Simulation summary

At the r²SCAN+rVV10 with HSE06 band edges level, Pm-3m CsBr(110) on Pn-3m Cu2O(110), fit 2 shows a barrier height for holes going from CsBr to Cu<sub>2</sub>O of -2.22 eV and a barrier height for electrons going from Cu<sub>2</sub>O to CsBr of 1.40 eV.
At the r²SCAN+U level, CaCrB3O7 (space group Cmme) shows a B/G of 1.56, a longitudinal sound velocity v<sub>L</sub> of 9.81 km/s, a speed of sound (transverse waves) of 5.76 km/s, an average speed of sound of 6.39 km/s, a Debye temperature of 923 K and a minimum lattice thermal conductivity κ<sub>min</sub> of 2.8 W m-1 K-1.
According to r²SCAN with hybrid band edges, a GaN channel with a TiN<sub>0.52</sub>O<sub>1.22</sub> dielectric (remark: a learned potential made the glass) has a valence-band offset ΔE<sub>v</sub> (barrier for holes from GaN into TiN0.52O1.22) of -0.108 eV.
According to r²SCAN shifted to the HSE06 gap, paradamite (Zn<sub>2</sub>AsO<sub>5</sub>H) has an optical absorption edge at 1 μm⁻¹ (direct transitions only) of 4.91 eV, a calculated absorption edge offset above E<sub>g</sub> of 0.39 eV, an optical absorption edge at 10 μm⁻¹ (direct transitions only) of 5.81 eV, a direct absorption coefficient at 589 nm of 0.00 per μm and a theoretical maximum power conversion efficiency of a 0.5 μm thick solar cell from direct absorption of 0.0 %.
At the PBEsol level, La<sub>2</sub>OTe<sub>2</sub> (space group Ibam) (remark: without LO-TO splitting) shows a highest-frequency Γ mode without LO–TO splitting of 391 cm^-1.
At the PBEsol level, Ga3BNAs3 (space group Pmm2) shows a frequency of the lowest Γ-point optical mode (negative values denote imaginary frequencies) of 61.83 cm^-1.
According to derived from displacements and Berry phases for the dielectric response (r²SCAN+U), Fe<sub>2</sub>O<sub>5</sub>Te (space group P2<sub>1</sub>/c) has a mean polar phonon frequency of 200 cm^-1.
At the r2SCAN level, Y<sub>3</sub>Se<sub>4</sub>O<sub>12</sub>F (space group P6<sub>3</sub>) shows a one-dimensional rms displacement of Y atoms at 0 K of 0.038 Å, a one-dimensional rms displacement of Se atoms at 0 K of 0.040 Å, a one-dimensional rms displacement of O atoms at 0 K of 0.065 Å and a one-dimensional rms displacement of F atoms at 0 K of 0.061 Å.
At the r2SCAN level, chalcopyrite MgGeAs<sub>2</sub> shows an ab-plane hole mass of 0.52 m₀ and a m*<sub>h</sub>,∥c of 0.24 m₀.
According to r2SCAN, La2YRh (space group Cmcm) has a magnetization of 0.046 T and a Fermi-level spin polarization of -10 %.
At the r2SCAN level, GdB4 (space group P4/mbm) shows a modulus of elasticity in shear of 155 GPa, a Young modulus of 362 GPa, a Poisson's ratio of 0.17, a ρ<sub>calc</sub> of 6.47 g/cm³, a bulk modulus of 182 GPa and a universal anisotropy index A^U of 0.27. As measured, it has a Young's modulus of 380 GPa, a density of 6.48 g/cm³ and a bulk modulus of 177.2 GPa (powder, 295 K, diamond-cell XRD to 10 GPa).
According to r2SCAN, the (01-11) surface of ScAl2F9 (space group P-3m1) (ending in half a plane of F over F and ScAl2F6, from the bulk band edges) has a surface electron affinity (EA) of 3.93 eV.
According to r²SCAN+rVV10, C<sub>30</sub>H<sub>26</sub>F<sub>8</sub>S<sub>2</sub> (space group P-1) has an effective mass of holes in the a direction of 1.4 m₀ and a m<sub>h</sub>* (10° from b*) of 5.4 m₀.
According to r²SCAN with HSE06 band edges, Cd<sub>S</sub> in BeCd<sub>3</sub>S<sub>4</sub> (space group I-42m) has a (+2/+1) double donor level above the valence band of 1.82 eV, a (+2/+1) double donor level below the conduction band of 0.88 eV, a (+1/0) donor level above the valence band of 2.13 eV and a (+1/0) donor level below the conduction band of 0.58 eV.
At the HSE06 level, Cr3Al (space group Immm) (remark: HSE06's gap comes out well under the semilocal one, so its electrons may have settled in another state) shows a calculated E<sub>gap</sub> of 0.00 eV.
At the PET-OMAD-S (machine-learned potential) level, ZnMg<sub>2</sub>Cu<sub>3</sub>Ir<sub>6</sub> (space group Cmm2) shows a volume per atom of 13.9 Å³ per atom.
According to r²SCAN with HSE06 band edges, Cr on La's site in SrLa2O4 (space group Fd-3m) has a number of unpaired electrons in the +3 charge state of 0.00, a number of unpaired electrons in the +2 charge state of 1, a number of unpaired electrons in the +1 charge state of 2, a number of unpaired electrons in the 0 charge state of 3, a number of unpaired electrons in the -1 charge state of 4 and a number of unpaired electrons in the -3 charge state of 4.
According to r²SCAN+rVV10, Pb4TiO6 (space group Cc) has a net magnetic moment μ of 0.00 μB per atom.
According to LDA, a neutral Al vacancy (14-fold site) in RuRh2Al3 (space group P4/mmm) (24-atom cell, from the pure elements) (remark: doubtful: it includes the strain energy of another functional's geometry) has a formation energy of 4.46 eV.
According to HSE06, Te on Si's site in amorphous SiO2 (remark: this method missed its lab check; a learned potential made the glass; HSE06 spreads holes too much in silica) has a SD of vertical charge transition level from E<sub>VBM</sub> across defect sites (q: +2 → +1) of 1.15 eV, a SD of vertical charge transition level from E<sub>VBM</sub> across defect sites (q: +1 → 0) of 0.30 eV, a SD of vertical charge transition level from E<sub>VBM</sub> across defect sites (q: 0 → +1) of 0.26 eV and a SD of vertical charge transition level from E<sub>VBM</sub> across defect sites (q: -1 → 0) of 0.80 eV.
At the r²SCAN+U level, Pt<sub>2</sub>Pd<sub>2</sub>Ni<sub>4</sub>Zn<sub>3</sub>CdO<sub>16</sub> (space group C2) (temperature: 300, grain: 50) shows a relative weight of four-phonon processes in the scattering of heat-conducting phonons at 300 K (r2SCAN+U Boltzmann transport) of 3.5 %, a Λ<sub>50</sub> (r2SCAN+U phonon BTE, 300 K) of 212.9 nm and a fraction of bulk lattice thermal conductivity retained at a grain size of 50 nm (300 K, r2SCAN+U) of 27 %.
At the r2SCAN level, melilite-type Al<sub>3</sub>GdSrO<sub>7</sub> (space group Cmm2) shows a Gd 5d orbital occupancy per atom of 1.1, a mean energy of the filled gadolinium 5d states measured from the valence band edge of -2.15 eV, a Gd 4f orbital occupancy per atom of 7.1, a mean energy of the filled gadolinium 4f states measured from the valence band edge of -2.27 eV, an Al 3p orbital occupancy per atom of 0.7 and a mean energy of the filled aluminum 3p states measured from the valence band edge of -2.86 eV.
At the r²SCAN+rVV10 level, CuN2 (space group R-3m) (on the lattice of CuO2) shows a calculated E<sub>gap</sub> of 0.00 eV.
According to r2SCAN, Sc3SnN (space group Cmmm) has a plasma frequency ω<sub>p</sub> of 2.65 eV, a √⟨v_F²⟩ of 3.14 ×10⁵ m/s, an electrical resistivity times electron MFP of 23.0 ×10⁻¹⁶ Ω m², a ħω_p,min of 2.25 eV, a plasma frequency along the direction where it is highest of 2.92 eV and a ρλ product along the best axis of 19.1 ×10⁻¹⁶ Ω m².